Simulation summary

Be2W2HfC4 (R-3m, #166), temperature: 300 by Boltzmann equation in PET-MAD, on a structure that the potential relaxed and DFT didn't => mean lattice thermal conductivity κ_L at 300 K (BTE, machine learning potential) 37.44 W/mK, κ_L along the highest-κ_L direction (BTE, MLIP, 300 K) 48.08 W/mK, lowest principal lattice thermal conductivity (LTC) at 300 K from a phonon BTE calculation with a machine learning potential (MLP) 16.17 W/mK, ratio of largest to smallest principal lattice thermal conductivity at 300 K from the phonon Boltzmann equation with a machine-learnt potential 2.97, orientation-averaged phonon thermal conductivity at 300 K excluding phonon-isotope scattering (BTE with MLIP force constants) 40.69 W/mK, phonon ⟨Γ/ω⟩ at 300 K (MLIP, BTE) 0.50 %
LiNbO3-type TiZnO3 (R3c, #161), Cr replacing Ti (CrTi), 1 in 8 by HSE => substitution energy 4.4 eV
Ni4Au3 (C2/m, #12) by LAK => net magnetization 0.4 μB per atom
CrV2Ge (101) (P42/mmc, #131), top layer VCr, then 2 V by r²SCAN => electron work function 3.9 eV
WSn3Pb4O13 (R3m, #160), 119Sn Mössbauer spectrum by r²SCAN => δ_IS (Sn, rel. to CaSnO3 or SnO2) 0.09 mm/s, ΔE_Q(Sn) -0.88 mm/s, EFG tensor eigenvalue V_zz for Sn 10.6 ×10²¹ V/m², electric field gradient asymmetry η at the tin nucleus 0.16
C16H22Br6F2As2Sn (P-1, #2) by SevenNet-l3i5+D3(BJ) (machine-learned potential) => mean atomic volume 13 A^3/atom
BiSnPt2Ba (100) (P21/m, #11) by r²SCAN+rVV10 => electron work function 3.8 eV
V4Ti2C3S3 (C2/c, #15) by r²SCAN => ρλ figure of merit along the worst transport axis 56.5 ×10⁻¹⁶ Ω m²
CF4 (C2/c, #15) by r²SCAN+rVV10 => ratio of bulk modulus to shear modulus 1.86, speed of longitudinal sound waves 2.66 km/s, transverse elastic wave velocity v_t 1.49 km/s, mean sound velocity v_m 1.66 km/s, Debye temperature T_D 216 K, minimum lattice thermal conductivity κ_min 0.60 W/mK
SrGe2O5 (C2/c, #15), holes by HSE06 + spin-orbit coupling => thermopower S with 1e+18 carriers/cm³ at 600 K 781 μV K⁻¹, thermopower S with 1e+19 carriers/cm³ at 600 K 582 μV K⁻¹, thermopower S with 1e+20 carriers/cm³ at 600 K 384 μV K⁻¹, thermopower S with 1e+21 carriers/cm³ at 600 K 187 μV K⁻¹
m-ZrO2, Ti–C complex (TiZr–CO) by r²SCAN => lowest energy found at a separation of 4.63 Å relative to the nearest-neighbor pair (charge state -2) 0.48 eV, lowest energy found at a separation of 4.94 Å relative to the nearest-neighbor pair (charge state -2) 0.46 eV
beta-Ge3N4 (P63/m) by B3LYP => theoretical lowest direct bandgap 3.76 eV
Mg4Sc5La (P4/mmm, #123) by r²SCAN => theoretical energy band gap 0.0 eV
IrRu2Nb3 (Cmmm, #65) by r²SCAN => real part ε_1 of the complex permittivity for 633 nm light 9.4, imaginary relative permittivity (2nk) at 633 nm 39
Sr2Ga5Sn (Cmcm) by r²SCAN => Sn 5p orbital occupancy per atom 3.3, DOS-weighted average of E − E_F over occupied Sn 5p states -2.43 eV
CeSrNa2Br8 (P2/m, #10) by r²SCAN+rVV10 => mean atomic volume 34 A^3/atom
zinc-blende CdS (F-43m, #216) by r²SCAN0 => E_f -0.9 eV atom⁻¹ [measured: formation enthalpy -147.6 kJ/mol (powder, 298 K, oxide melt drop solution calorimetry)]
BeO (P42/mnm), +2% biaxial strain in the (100) plane by GGA-PBEsol => orientationally averaged effective hole mass (harmonic average) 1.934 m_e, median energy of optical excitations 13.45 eV, strain energy 6.993 meV per atom, average in-plane stress (tensile positive) 7.981 GPa
ordered HgS0.2Te0.8 (R3m, #160) by GGA-PBEsol (remark: without LO-TO splitting) => highest-frequency Γ mode without LO–TO splitting 237 cm⁻¹
CuBaAs (P-6m2, #187) by GGA-PBEsol => min. optical phonon freq. at Γ (imag. as negative) 99.06 cm⁻¹
InPd (Pm-3m, #221), +1.6% uniaxial strain along [110], other dimensions held by SevenNet-l3i5 (machine-learned potential) => strain energy 1.909 meV per atom, axial stress under uniaxial loading (tensile positive) 2.063 GPa
Mg3InAlO6 (R3m), neutral O vacancy (site 6 of 6), 33-atom cell, from the pure elements by r²SCAN => defect formation energy 5.2 eV
TaCrSr2O6 (I4/m, #87) by HSE => theoretical lowest direct bandgap 4.26 eV, theoretical SOC-corrected band gap 3.95 eV
Nb2IrSi2 (C2/m), 193Ir Mössbauer spectrum by r²SCAN => δ_IS (Ir, rel. to Ir metal) 0.23 mm/s
TiTl2I4Cl2 (C2/m, #12) by r²SCAN+rVV10 => mean atomic volume 33 A^3/atom
α-SrSiO3 (C2/c, #15) by OFR2 => theoretical energy band gap 4.7 eV
Gd2CuO4 (Cmce), at 600 K by r²SCAN => frequency at 50% cumulative lattice thermal conductivity for 100 nm grains 82 cm⁻¹, frequency at 90% cumulative lattice thermal conductivity for 100 nm grains 438 cm⁻¹
NiGe–GaP(001) interface by r²SCAN => specific interfacial energy 1.10 J m-2
C8H8CoN4O2S2 (P21/c), (001) surface, ending in HO over H, from the bulk band edges by HSE => surface electron affinity χ 3.8 eV
Hf8NiBa18O36 (I4/mmm, #139) by r²SCAN => E_f -3.3 eV atom⁻¹
SrRh2InSi (P4/nmm) by r²SCAN => unscreened Drude plasma energy 4.21 eV, position of the lowest plasmon resonance 13.69 eV, −ε′/ε″ (633 nm) 0.41, solar absorptance of an opaque sample 40 %, T_lum (film thickness 10 nm) 33 %, width of the hyperbolic region 0.00 eV
Rh2ScSb (111) (I4/mmm, #139) by r²SCAN => electron work function 3.9 eV